C8H10N2O3 [Cc]
functional: PET-OMat-S+D3(BJ) (machine-learned potential)
remark: doubtful: it relaxed to a cell whose proportions differ from the given one's by over 8%
mean atomic volume: 9.7 Å3/atom
measured: volume 10.17 Å³/atom (223 K, diffraction)

Rb4H3I [Pm-3m]
functional: DFT (LDA)
mean atomic volume: 34.2 Å3/atom

ordered SrMg2In0.75Ga0.75Al0.5N4 [Cm]
functional: DFT (r2SCAN)
mean atomic volume: 13.5 Å3/atom

SrZn2InGa [I4mm]
functional: DFT (r2SCAN)
mean atomic volume: 22.1 Å3/atom

ordered Si0.125Ge0.875 [Pmm2]
functional: hybrid DFT (HSE06)
mean atomic volume: 22.6 Å3/atom

C12H12CdN12 [P-1]
functional: r2SCAN+rVV10
mean atomic volume: 10.9 Å3/atom
measured: volume 11.64 Å³/atom (193 K, diffraction)

Zn4InAs3 [R-3m]
functional: DFT (r2SCAN)
mean atomic volume: 21.2 Å3/atom

Zr2Cu2GeSiAs2 [P-4m2]
functional: r2SCAN+D3(BJ)
mean atomic volume: 16.1 Å3/atom

YCo3 [R-3m]
functional: revTPSS
mean atomic volume: 14.0 Å3/atom
measured: volume 14.77 Å³/atom (diffraction)

YAlO3 [Imma]
functional: MACE-MPA-0 (machine-learned potential)
mean atomic volume: 10.4 Å3/atom
measured: YAlO3 (P63/mmc): volume 12.34 Å³/atom (diffraction)

CaIrGaSn [Cmc21]
functional: DFT (r2SCAN)
mean atomic volume: 20.6 Å3/atom

Ta4Pd [I4/mmm]
functional: OFR2
mean atomic volume: 17.2 Å3/atom

AgCuZnSiS4 [I-4]
functional: hybrid DFT (HSE06)
mean atomic volume: 19.6 Å3/atom

Ac2FeN3 [Immm]
functional: DFT (r2SCAN)
mean atomic volume: 16.4 Å3/atom

MgAgGa4 [P2/m]
functional: DFT (r2SCAN)
mean atomic volume: 17.8 Å3/atom

BaCaAg2As2 [P-3m1]
functional: r2SCAN+rVV10
mean atomic volume: 24.4 Å3/atom